- RaLi4As2 in R-3m: HSE06 calculated minimum direct band gap 1.51 eV, calculated band gap with SOC 1.11 eV, calculated minimum vertical band gap in the presence of SOC 1.41 eV
- NaKSe3 in Cmc2_1: HSE06 calculated minimum direct band gap 1.78 eV, calculated band gap with SOC 1.59 eV
- PaBa2Cs3Te6 in C2/m: r²SCAN+rVV10 calculated minimum direct band gap 1.44 eV, calculated band gap with SOC 1.27 eV
- ordered Ge0.4375Si0.5625 in P1: HSE06 calculated minimum direct band gap 1.18 eV, calculated band gap with SOC 1.00 eV
- Be13Zn4S16 in C2: HSE06 calculated minimum direct band gap 2.67 eV
- orthorhombic neodymium orthoferrite, DFT+U geometry obtained with the r2SCAN functional: HSE06 (remark: 4f levels left out) calculated minimum direct band gap 3.64 eV; vs measured: optical gap = 2.06 eV (orthorhombic)
- MnVP2O8 in P2_1/m: r²SCAN+U calculated minimum direct band gap 0.43 eV
- ordered CaGe0.5Si0.5N2 in I-4: HSE06 calculated minimum direct band gap 5.01 eV, calculated band gap with SOC 5.01 eV
- Sn4GeSe5 in Pnma: r²SCAN+rVV10 calculated minimum direct band gap 1.20 eV
- wurtzite-stannite Cu2CdGeS4 in Pmn21: HSE06 calculated minimum direct band gap 1.72 eV, calculated band gap with SOC 1.72 eV; vs measured: band gap = 2.05 eV (orthorhombic), band gap = 2.05 eV (orthorhombic wurtzite-like, quoted from earlier experiment)
- C16H16N2OS in P-1: HSE06 calculated minimum direct band gap 3.42 eV, calculated band gap with SOC 3.28 eV
- NaBe2AsH2 in P21/m: r2SCAN calculated minimum direct band gap 3.25 eV
- coesite (silica) in C2/c: HSE06 calculated minimum direct band gap 7.90 eV, calculated band gap with SOC 7.71 eV; vs measured: SiO2 (P42/mnm): optical gap = 8.75 eV (single crystal, 290 K, optical absorption threshold); SiO2 (phase not stated): band gap = 9.0 eV (indirect)
- SnNiGdLi in F-43m: HSE06 calculated minimum direct band gap 1.11 eV, calculated band gap with SOC 0.55 eV
- LiBa4CuO10C2 in I-42m: r2SCAN calculated minimum direct band gap 1.95 eV
- monoclinic YAM: HSE06 calculated minimum direct band gap 6.22 eV, calculated band gap with SOC 6.13 eV
- SnP2S6 in R3: PBE calculated minimum direct band gap 1.43 eV
- PmBN2 in R-3c: HSE06 (remark: 4f levels left out) calculated minimum direct band gap 3.28 eV
- WK2CsF6 in P2_1/c: HSE06 calculated minimum direct band gap 2.71 eV
- VNaOF4 in P2_1/c: HSE06 calculated minimum direct band gap 5.40 eV, calculated band gap with SOC 5.37 eV
- MgCr2O4 in Fd-3m: HSE06 calculated minimum direct band gap 4.74 eV; vs measured: MgCr2O4 (Fd-3m): band gap = 3.47 eV (nanostructure, UV-vis absorbance)
- C15H12BrN3O in P21: HSE06 calculated minimum direct band gap 3.76 eV, calculated band gap with SOC 3.76 eV
- BiAsO3 in P2_1/m: HSE06 calculated minimum direct band gap 3.77 eV, calculated band gap with SOC 2.30 eV, calculated minimum vertical band gap in the presence of SOC 3.43 eV
- cubic perovskite potassium calcium fluoride: HSE06 calculated minimum direct band gap 8.54 eV, calculated band gap with SOC 8.36 eV; vs measured: KCaF3 (Pnma): band gap = 10.86 eV
- Pb4B2O10S in P2_1/c, r²SCAN-relaxed geometry: B3LYP calculated minimum direct band gap 4.83 eV; vs measured: band gap = 4.03 eV (monoclinic)
- MnAg2HCl6 in Pnnm: r²SCAN+U calculated minimum direct band gap 0.29 eV
- Ca6Rh5O15 in R32: HSE06 calculated minimum direct band gap 1.44 eV
- Ni(UO2)2(AsO4)2·12H2O in P-1: HSE06 calculated minimum direct band gap 4.22 eV, calculated band gap with SOC 4.07 eV
- AcY2Na3S6 in C2/m: r2SCAN calculated minimum direct band gap 3.11 eV, calculated band gap with SOC 2.88 eV
- InAgTi in F-43m: HSE06 calculated minimum direct band gap 0.62 eV
- PbCa2GeN4 in Pmn2_1: HSE06 calculated minimum direct band gap 1.38 eV
- NbAlTe2I5 in C2/m: HSE06 calculated minimum direct band gap 1.42 eV, calculated band gap with SOC 1.30 eV